delta′-Al3Li by HSEsol → isotropic shear modulus 48.4 GPa, E (polycrystalline average) 118 GPa, Poisson's ratio (polycrystalline average) 0.217, stiffness matrix element C11 151 GPa, stiffness matrix element C12 28.6 GPa, stiffness matrix element C13 28.6 GPa
Al3H3Mn2O14Si3 (P2_1/m, #11) by r2SCAN meta-GGA → isotropic shear modulus 83.1 GPa, E (polycrystalline average) 209 GPa, Poisson's ratio (polycrystalline average) 0.258, stiffness matrix element C11 230 GPa, stiffness matrix element C12 94.1 GPa, stiffness matrix element C13 86.2 GPa
AlSb (F-43m) by B3LYP → isotropic shear modulus 33.5 GPa, E (polycrystalline average) 82.2 GPa, Poisson's ratio (polycrystalline average) 0.225, stiffness matrix element C11 82.0 GPa, stiffness matrix element C12 33.8 GPa, stiffness matrix element C13 33.8 GPa [measured: shear modulus = 31.9 GPa, Young's modulus = 83 GPa (polycrystal, 298 K), Poisson's ratio = 0.268 (isotropic average of measured elastic constants), C11 = 89.39 GPa (sphalerite, 300 K, ultrasonic wave propagation), C12 = 44.27 GPa (single crystal, 300 K)]
rock-salt EuSe (Fm-3m) by rVV10 → isotropic shear modulus 32.7 GPa, E (polycrystalline average) 80.1 GPa, Poisson's ratio (polycrystalline average) 0.224, stiffness matrix element C11 125 GPa, stiffness matrix element C12 9.7 GPa, stiffness matrix element C13 9.7 GPa [measured: C11 = 116 GPa (cubic, 77 K), C12 = 12 GPa (cubic, 77 K)]